Computed values

Calculations on monoclinic In2Al2N3As (space group Cm) with r2SCAN meta-GGA yield a cell volume per atom of 15.5 A^3/atom.
With r²SCAN+rVV10, we obtain for Na3SbO4 (space group P2/c) a cell volume per atom of 12.0 A^3/atom. When it is measured, the volume is 12.21 Å³/atom (diffraction).
With DFT (PBEsol), we obtain for trigonal PtPbBiO6 (space group P312) a cell volume per atom of 14.0 A^3/atom.
With r2SCAN meta-GGA, we obtain for trigonal HfZrTiN3 (space group P-3m1) a cell volume per atom of 11.1 A^3/atom.
With r2SCAN meta-GGA, we obtain for tetragonal Mg2NbPt3 (space group P4/mmm) a cell volume per atom of 15.7 A^3/atom.
Calculations on tetragonal Cu4AgBe3 (space group P4/mmm) with r2SCAN meta-GGA yield a cell volume per atom of 10.8 A^3/atom.
Calculations on B32 LiAl ((110)-plane biaxial strain: +1.5%) with PET-MAD-S 1.6 (machine-learned potential) yield a cell volume per atom of 16.3 A^3/atom.
With DFT (PBEsol), we obtain for La2YMg2 (space group I4/mmm) a cell volume per atom of 29.4 A^3/atom.
Calculations on AuIrS2 (space group R-3m) with HSE06 hybrid DFT yield a cell volume per atom of 19.2 A^3/atom.
With HSE06 hybrid DFT, we obtain for chalcopyrite CuAlSe2 (uniaxial strain ε = +0.5% along [001]) a cell volume per atom of 21.9 A^3/atom. Experiment gives unstrained CuAlSe2 (I-42d) a volume of 21.54 Å³/atom (diffraction).
Calculations on tetragonal Ta3Nb4 (space group I4/mmm) with r2SCAN meta-GGA yield a cell volume per atom of 18.0 A^3/atom.
With MACE-MPA-0 (machine-learned potential), we obtain for hexagonal Nb4ZnC2As (space group P-6m2) ((0001)-plane biaxial strain: +1.5%) a cell volume per atom of 14.9 A^3/atom.